Calculated properties

When rock salt CaTe is calculated with HSE, the theoretical Eg^dir is 3.51 eV, the theoretical band-gap energy (incl. SOC) is 1.98 eV and the theoretical Eg^dir (with SOC) is 3.26 eV. Experimentally, it has an optical gap of 4.1 eV.

When mullite-type Bi₂Fe₄O₉ is calculated with r2SCAN+U, the theoretical Eg^dir is 2.61 eV. Experimentally, Bi2Fe4O9 (Pbam) has a smallest direct gap of 2.8 eV (film, optical).

We ran r2SCAN+rVV10 on I₂K₈O₃ (C2/m) and found that its theoretical Eg^dir is 1.35 eV and its theoretical band-gap energy (incl. SOC) is 1.29 eV.

When FeNbSb (F-43m) is calculated with HSE06+D3, the theoretical Eg^dir is 2.24 eV.

When HfLiMgNbO₆ (R3) is calculated with HSE, the theoretical Eg^dir is 5.51 eV.

When Br₃CdPZn₂ (Pm) is calculated with HSE, the theoretical Eg^dir is 2.62 eV and the theoretical band-gap energy (incl. SOC) is 2.61 eV.

We ran HSE on Lu₂MgS₄ (Fd-3m) and found that its theoretical Eg^dir is 2.88 eV and its theoretical band-gap energy (incl. SOC) is 2.84 eV.

We ran HSE on O₆Sc₃V (R-3) and found that its theoretical Eg^dir is 2.96 eV, its mass density is 4.09 g/cm^3 and its E_hull (compound itself excluded from the hull) is -1 meV atom⁻¹.

We ran HSE on Mn2RhI6 (C2/m) and found that its theoretical Eg^dir is 1.08 eV.

When K₂MoS₄ (Pnma) is calculated with HSE, the theoretical Eg^dir is 2.09 eV and the theoretical band-gap energy (incl. SOC) is 2.09 eV.

We ran HSE on AsO₆RhSr (P312) and found that its theoretical Eg^dir is 1.48 eV.

We ran HSE on Ga5AlO9 (P-3) and found that its theoretical Eg^dir is 5.33 eV.

We ran HSE on Ag₂CdSe₃SiTe (Cm) and found that its theoretical Eg^dir is 1.26 eV, its theoretical band-gap energy (incl. SOC) is 1.19 eV and its theoretical Eg^dir (with SOC) is 1.19 eV.

When Ag₂CeCl₉Rb₃ (P-3m1) is calculated with HSE, the theoretical Eg^dir is 1.06 eV, the theoretical band-gap energy (incl. SOC) is 0.86 eV and the theoretical Eg^dir (with SOC) is 0.93 eV.

When CaO₁₁Ta₄ (P6₃22) is calculated with GW (G0W0 from r2SCAN), the theoretical Eg^dir is 5.57 eV, the quasiparticle renormalization factor Z at the VBM is 0.77, the renormalisation factor Z at the conduction-band minimum is 0.80, the theoretical band-gap energy (incl. SOC) is 5.26 eV and the theoretical Eg^dir (with SOC) is 5.45 eV. Measurements on it find a band gap of 4.5 eV (optical transmission).

When O₉Se₃Tl₂ (P2₁/c) is calculated with HSE, the theoretical Eg^dir is 3.75 eV, the theoretical band-gap energy (incl. SOC) is 3.72 eV and the theoretical Eg^dir (with SOC) is 3.75 eV.